Calculated properties

| formula | space group | case | functional | result |
|---|---|---|---|---|
| MgPbZnSe3 | No. 186 | at 6 gigapascals | DFT-HSE06 | theoretical Eg^dir 1.998 eV; hole effective mass mh* harmonically averaged over directions 0.512 m0 |
| Sr2YAlCr2O7 | No. 46 | - | r2SCAN+U shifted to the HSE06 gap | n (E ∥ a, λ = 589 nm) 2.24; nb(589 nm) 2.07; real part of the refractive index for E ∥ c at 589 nm 2.06 |
| C7H5LaO7S | No. 2 | - | r2SCAN+rVV10 | single-crystal elastic constant C44 12.1 GPa; single-crystal elastic constant C55 23.5 GPa; single-crystal elastic constant C66 14.8 GPa; single-crystal elastic constant C14 5.7 GPa; single-crystal elastic constant C15 9.4 GPa; single-crystal elastic constant C16 2.4 GPa |
| melilite-type Pr2Be2SiO7 | - | - | r2SCAN shifted to the HSE06 gap | static index of refraction (electronic only) 1.83; ε_inf 3.33; real part of the complex refractive index at 589 nm 1.85; long-wavelength Δn 0.027; optical anisotropy Δn (589 nm) 0.029; Abbe number Vd 58 |
| CaLuYO4 | Pnma | - | an estimate of Ce³⁺'s light (PBEsol ΔSCF and a learned potential's force constants) | Ce(III) luminescence Stokes shift (est.) 0.23 eV; est. emission FWHM per band (Ce³⁺ doublet, 300 K) 208 meV |
| Ca2Co3O8 | No. 186 | - | r2SCAN+U | EFG tensor eigenvalue Vzz for Co -10.7 ×10²¹ V/m²; EFG asymmetry parameter η at the Co site 0.05; size of the Co NMR quadrupolar coupling CQ 109 MHz; highest Co NQR frequency 23.3 MHz |
| Ca4Ni4Ga | C2/m | - | DFT-r2SCAN | single-crystal elastic constant C44 30.9 GPa; single-crystal elastic constant C55 29.8 GPa; single-crystal elastic constant C66 31.8 GPa; single-crystal elastic constant C15 0.3 GPa; single-crystal elastic constant C25 -4.3 GPa; single-crystal elastic constant C35 -5.0 GPa |
| MgAuAl | No. 62 | - | DFT-r2SCAN | K0 94 GPa |
| Cd5PoS4 | I-4m2 | - | r2SCAN+rVV10 shifted to the HSE06 gap | static index of refraction (electronic only) 2.60; ε_inf 6.76; real part of the complex refractive index at 589 nm 2.67; long-wavelength Δn 0.105; optical anisotropy Δn (589 nm) 0.086; optical absorption edge at 1 μm⁻¹ (direct transitions only) 0.78 eV |
| Ba2Au6SnSb | C2/m | - | DFT-r2SCAN | distance between the nearest gold and tin atoms 2.73 Å; distance between the nearest gold and antimony atoms 2.81 Å; distance between the nearest barium and gold atoms 3.38 Å |
| Ti24O47(O2) | No. 38 | - | DFT-HSE06 | theoretical energy gap 3.42 eV |
| Hf2Nb3Si4 | No. 14 | - | DFT-r2SCAN | single-crystal elastic constant C44 112 GPa; single-crystal elastic constant C55 109 GPa; single-crystal elastic constant C66 135 GPa; single-crystal elastic constant C15 5.6 GPa; single-crystal elastic constant C25 0.0 GPa; single-crystal elastic constant C35 -2.9 GPa |
| perovskite CdVO3 | Pnma | - | DFT-r2SCAN | crystal density 6.65 g/cc; E_compound − E_competing phases 44 meV atom⁻¹; cohesive energy of the solid 4.94 eV/atom; DOS at EF 0.26 per eV per atom |
| TlBaNbSe4 | No. 11 | - | r2SCAN+rVV10 | EFG tensor eigenvalue Vzz for Nb -3.10 ×10²¹ V/m²; EFG asymmetry parameter η at the Nb site 0.69; size of the Nb NMR quadrupolar coupling CQ 24.0 MHz; highest Nb NQR frequency 3.84 MHz |
| Ni12ZnSb3 | No. 123 | - | DFT-r2SCAN | modulus of rigidity (G) 78.5 GPa; elastic modulus 207 GPa; ν 0.32; crystal density 9.68 g/cc; bulk modulus 188 GPa; universal anisotropy factor AU 0.39 |
| ZrNBr on ZrSe3 | - | - | r2SCAN+rVV10 | interlayer adhesion energy 14.47 meV/Å²; van der Waals gap 3.537 Å; interfacial dipole -0.024 eV |
| CuInGa4Se8 | P-42m | (101) surface, ending in Se over Se and Ga, from the bulk band edges | DFT-HSE06 | surface electron affinity (EA) 4.60 eV |
| monolayer PdSe2 on a Pd(111) electrode | - | - | r2SCAN+rVV10 | work of adhesion W_adh for rigid separation 1.876 J/m^2; equilibrium interlayer distance deq 2.058 Å; contact work function 5.315 eV; vacuum level shift on adding the 2D layer -0.284 eV |
| PbBiFeTiO6 | No. 7 | - | r2SCAN+U | ΔHf -2.02 eV/atom |
| Mg2Cd2ZnS5 | No. 44 | - | mBJ | electron effective mass m* 0.30 m0 |
| AgAuS4 | P2/c | - | DFT-r2SCAN | ε(0) 14.2 |
| Ca3Cu4Ga4 | No. 217 | - | DFT-r2SCAN | EFG tensor eigenvalue Vzz for Ca -3.66 ×10²¹ V/m²; EFG asymmetry parameter η at the Ca site 0.00; size of the Ca NMR quadrupolar coupling CQ 3.61 MHz; highest Ca NQR frequency 0.774 MHz; EFG tensor eigenvalue Vzz for Cu -1.45 ×10²¹ V/m²; EFG asymmetry parameter η at the Cu site 0.00 |
| HfMnRuRh | No. 216 | - | PET-OMat-S (machine-learned potential) | lowest q = 0 optical phonon frequency ν_opt (minus sign if imaginary) 152.8 cm^-1 |
| NH4Fe(SO4)2·2H2O | No. 1 | - | DFT-HSE06 | theoretical minimum direct band gap 3.57 eV |